1. rhombohedral WSSe (space group R3m, No. 160), +0.5% biaxial strain in the (0001) plane: B3LYP computed minimum direct band gap 2.604 eV [expt.: WSSe (alloy, P63/mmc): optical gap 1.77 eV (1 layer, micro-photoluminescence peak)]